First-principles data

- Rb3Nb(O2)4 (I-42m, tetragonal), electron carriers: HSE06 + spin-orbit coupling highest power factor over relaxation time (300 K) 5.0 ×10¹⁰ W/(m K² s), highest power factor over relaxation time (600 K) 7.7 ×10¹⁰ W/(m K² s), highest power factor over relaxation time (900 K) 7.2 ×10¹⁰ W/(m K² s)
- C13H11BrF3NO4 (P-1, triclinic): r2SCAN+rVV10 hole mass (at 8° from b) 2.5 m_e, hole mass (at 13° from a) 12 m_e
- V2MoRu5 (Fmm2, orthorhombic): r2SCAN bulk modulus 277 GPa
- Ru, -1.5% uniaxial strain along [11-20]: PBEsol (remark: without LO-TO splitting) highest zone-center phonon 263 cm⁻¹
- wurtzite BP (P63mc), N on P's site, in the growth that favours it most: r2SCAN with HSE06 band edges formation energy with Fermi level in mid gap 3.23 eV
- cubic Laves phase CeAl2: r2SCAN+D3 volume 20.8 Å³ per atom; vs experiment: volume = 21.74 Å³/atom (diffraction)
- CaCuN (P4/mmm): r2SCAN mean Bader basin volume (Ca) 12.9 Å³, mean Bader basin volume (Cu) 18.4 Å³, mean Bader basin volume (N) 14.5 Å³
- Ga3AlN2As2 (Cm), (010) surface, 5.3 Å film: r2SCAN+SOC surface electron affinity 4.24 eV
- Y2In2Se5 (P3m1, trigonal): r2SCAN+rVV10 bulk modulus 29 GPa
- RbAgPu2Br8 (P2/m, monoclinic): r2SCAN+rVV10 magnetic moment 0.00 μB per atom
- HfTa4W (C2/m, monoclinic): r2SCAN interband ε2 (0.5 eV) 75, interband ε2 (0.75 eV) 41, interband ε2 (1 eV) 25, interband ε2 (1.25 eV) 25, interband ε2 (1.5 eV) 19, interband ε2 (2 eV) 13
- Zr3Ga4 (Cmcm, orthorhombic): r2SCAN mean Bader basin volume (Zr) 16.4 Å³, mean Bader basin volume (Ga) 20.0 Å³
- AuSbO4 (C2/c, monoclinic): HSE06 theoretical least direct gap 3.83 eV, theoretical band gap with spin-orbit coupling 3.67 eV, theoretical least direct gap with spin-orbit coupling 3.71 eV
- Fr3NaLi2(BO3)2 (P-1, triclinic): r2SCAN mean Bader basin volume (Fr) 38.2 Å³, mean Bader basin volume (Na) 9.0 Å³, mean Bader basin volume (Li) 3.1 Å³, mean Bader basin volume (B) 1.7 Å³, mean Bader basin volume (O) 18.9 Å³
- SrCaMnTiO6 (Pma2, orthorhombic): r2SCAN+U hole mass (along a) 1.1 m_e, hole mass (along b) 1.2 m_e
- C9H8ClCoN3O3 (Cc, monoclinic): r2SCAN+rVV10 mean Bader charge (Co) 1.40 e, mean Bader charge (C) 0.41 e, mean Bader charge (O) -1.25 e, mean Bader charge (N) -0.96 e, mean Bader charge (H) 0.28 e, mean Bader charge (Cl) -0.73 e
- CrPuO3 (Pnma, orthorhombic): r2SCAN+U mean Bader charge (Cr) 1.85 e, mean Bader charge (Pu) 2.12 e, mean Bader charge (O) -1.32 e
- TlNdTe2 (R-3m, rhombohedral): r2SCAN+rVV10 mean Bader charge (Tl) 0.50 e, mean Bader charge (Nd) 1.75 e, mean Bader charge (Te) -1.12 e
- AgIn(SO4)2 (C2/m, monoclinic), native In interstitial (In(i)), in the growth that favours it most: r2SCAN with HSE06 band edges (remark: further charges may be stable) formation energy with Fermi level in mid gap 4.99 eV
- Y3HgTe2 (P-3m1): r2SCAN+rVV10 formation energy -1.24 eV per atom
- MgIr4B4(130) (P42/n, tetragonal): r2SCAN work function 5.08 eV
- KAg2F4 (C2/c, monoclinic): r2SCAN electron mass (at 19° from c) 8.9 m_e, electron mass (along b) 9.4 m_e, electron mass (at 19° from the normal to the bc plane) 24 m_e
- ScSnIO6 (P312), -1.2% biaxial strain in the (0001) plane: PBEsol lowest optical phonon at the zone centre (negative if imaginary) 74.55 cm⁻¹
- B2 ScRu (Pm-3m), (111) surface, ending in Ru over Sc and, on the other side, ending in Sc over Ru: r2SCAN mean surface energy 2.29 J/m², mean tensile surface stress averaged over directions 1.7 N/m